Simulation summary

Calculations on rhombohedral ordered Ge₀.₉Si₀.₁ (R3m, No. 160) with PET-OMAD-S (machine-learned potential) yield a volume of 22 Å³/atom.

With r²SCAN, we obtain for tetragonal Li₂N₃Ni₂Sr₂ (I4/mmm, No. 139) a volume of 16 Å³/atom.

Calculations on Cs2RbYF6 (Fm-3m) with HSE06 yield a volume of 23 Å³/atom. Experiment gives it a volume of 22.29 Å³/atom (diffraction).

With r²SCAN, we obtain for cubic O₆Os₂Ra (Fd3̄m, No. 227) a density of 9.03 g/cm³, an energy above competing phases of -8 meV/atom and a cohesive energy of 5.49 eV/atom.

Calculations on RbKO (Pnma) (gap: HSE06, wavelength: 589, thickness: 500) with r²SCAN+rVV10 with independent particles and HSE06's gap, at long wavelengths yield a long-wave refractive index by independent particles of 1.77 and a long-wave birefringence by independent particles of 0.026.

With r²SCAN+rVV10, we obtain for LiMgGaAs2 (Fdd2) a volume of 21 Å³/atom.

With r²SCAN+U+rVV10, we obtain for monoclinic Ag₃Cl₆Fe (P2₁/c, No. 14) a largest atomic moment of 4.01 μB, a magnetisation of 0.00 T and a lead of parallel spins over the best other order of -13 meV per magnetic atom.

With HSE06, we obtain for tetragonal NaO₄Re (I4₁/amd, No. 141) a calculated least direct gap of 5.61 eV.

With r²SCAN+rVV10, we obtain for orthorhombic Cs₂Po (Pnma, No. 62) a volume of 51 Å³/atom.

Calculations on NaTl-type LiZn with PBEsol yield an elastic constant C44 of 52.07 GPa, a Drude plasma energy (mean over directions) of 7.932 eV, a resistivity times mean free path, ρλ (mean over directions) of 8.382 10⁻¹⁶ Ω m², a Poisson's ratio (Hill average) of 0.241, a longitudinal speed of sound in a polycrystal of 4.518 km/s and a transverse speed of sound in a polycrystal of 2.640 km/s.

Calculations on hexagonal AlInN₂Zr₄ (P6̄m2, No. 187) ((0001) in-plane biaxial strain of +2%) with PBEsol yield a strain normal to the (0001) plane of -1.478 %.

Calculations on tetragonal LiLuO₂ (I4₁/amd, No. 141) with HSE06 yield a calculated least direct gap of 5.75 eV, a density of 7.40 g/cm³ and an energy above competing phases of 14 meV/atom.

Calculations on rhombohedral CaF₂₇Lu₆Rb₇ (R3, No. 146) with r²SCAN yield a density of 5.19 g/cm³, an energy above competing phases of 76 meV/atom and a cohesive energy of 5.24 eV/atom.

Calculations on rhombohedral CdMgO₆Ti₂ (R3, No. 146) with PBE yield a calculated band gap of 3.1 eV.

With r²SCAN+D4, we obtain for Y2GeTe7 (Cmm2) a plasmonic quality −ε1/ε2 at 633 nm of 0.00, a reflectance at 633 nm of 52 %, a share of sunlight that a flat surface absorbs of 45 % and a transmittance of daylight through a film 10 nm thick of 45 %.

With r²SCAN+rVV10, we obtain for berndtite (S₂Sn) (P3̄m1, No. 164) a hole mass in the heaviest direction of 3.63 mₑ, a holes' distance to the next band at their edge of 0.41 eV, an electrons' least distance to the next band, among the states near their edge of 3.21 eV and a holes' least distance to the next band, among the states near their edge of 0.02 eV.

With r²SCAN+rVV10, we obtain for alpha-O₈Pb₃V₂ a bulk modulus of 50 GPa.

Calculations on rhombohedral BeLi₄P₂ (R3m, No. 160) with HSE06 yield a calculated band gap of 1.9 eV.

With r²SCAN, we obtain for Ta5Nb7Re4Os4 (Pmmm) a volume of 16 Å³/atom.

Calculations on tetragonal HfPdRuSi₂ (I4̄m2, No. 119) with PBEsol yield a density of 9.724 g/cm³, a mean distance to the nearest neighbour of 2.454 Å, a lattice constant a of 3.901 Å, a lattice constant c of 9.925 Å and a mean distance from the Pd site to its 4 nearest neighbours of 2.368 Å.

With HSE06, we obtain for triclinic BeK₂O₈S₂ (P1, No. 1) a magnetic moment of 0.0 μB/atom.

Calculations on orthorhombic RuSiY (Pnma, No. 62) with PBEsol yield a mean linear thermal expansion at 300 K in the full quasi-harmonic approximation by PBEsol of 8.7 10⁻⁶/K and a share of the other modes' expansion at 300 K that stiffening modes cancel, by PBEsol of 0.0 %.

With PBEsol, we obtain for rhombohedral F₂HNa (R3̄m, No. 166) (4 GPa) a volume of 11 Å³/atom. When F2HNa (R-3m) at ambient pressure is measured, the volume is 11.98 Å³/atom (diffraction).

With r²SCAN, we obtain for triclinic Ag₅Cs₁₃F₁₉ (P1̄, No. 2) (remark: the magnetic order is undecided) a largest atomic moment of 0.48 μB, a magnetisation of 0.01 T and a lead of parallel spins over the best other order of 0.0 meV per magnetic atom.